{"formula": "NaBa3Co4N4", "sg": "Pma2", "xc": "r²SCAN", "mass density [g/cm³]": 5.12, "energy above the lowest-energy combination of other phases [meV/atom]": 47, "cohesive energy (E_coh) [eV per atom]": 4.17}
{"formula": "ruarsite (RuAsS)", "sg": "No. 14", "xc": "r2SCAN+rVV10", "mass density [g/cm³]": 7.15, "energy above the lowest-energy combination of other phases [meV/atom]": -17, "cohesive energy (E_coh) [eV per atom]": 4.90, "measured": "density = 7.08 g/cm³ (ruarsite)"}
{"formula": "Zr4In5", "sg": "No. 139", "xc": "r²SCAN", "mass density [g/cm³]": 7.73, "energy above the lowest-energy combination of other phases [meV/atom]": 68, "cohesive energy (E_coh) [eV per atom]": 4.21, "D(EF) [per eV per atom]": 0.77}
{"formula": "monoclinic NiP2", "xc": "r²SCAN", "mass density [g/cm³]": 4.562, "mean nearest-neighbour distance [Å]": 2.193, "cell length a [Å]": 6.462, "cell length b [Å]": 5.568, "lattice parameter c [Å]": 5.591, "cell angle beta (conventional cell) [deg]": 119.2, "measured": "density = 4.576 g/cm³ (x-ray), a = 6.374, b = 5.616, c = 5.629 Å (single crystal, 100 K, single-crystal X-ray diffraction, on the paper's own axes)"}
{"formula": "MnRhAsO6", "sg": "No. 163", "xc": "r2SCAN+U", "mass density [g/cm³]": 5.92}
{"formula": "IrTeI", "sg": "No. 156", "xc": "r2SCAN+D3(BJ)", "mass density [g/cm³]": 8.897, "mean nearest-neighbour distance [Å]": 2.671, "cell length a [Å]": 3.931, "lattice parameter c [Å]": 6.231, "⟨d⟩ from the I site to its 3 NNs [Å]": 2.744}
{"formula": "Nb2V4O9", "sg": "No. 60", "xc": "r2SCAN+U", "mass density [g/cm³]": 5.31, "energy above the lowest-energy combination of other phases [meV/atom]": 6}
{"formula": "FeCo8", "sg": "I4/mmm", "xc": "r²SCAN", "mass density [g/cm³]": 8.77, "cohesive energy (E_coh) [eV per atom]": 4.77, "D(EF) [per eV per atom]": 0.83}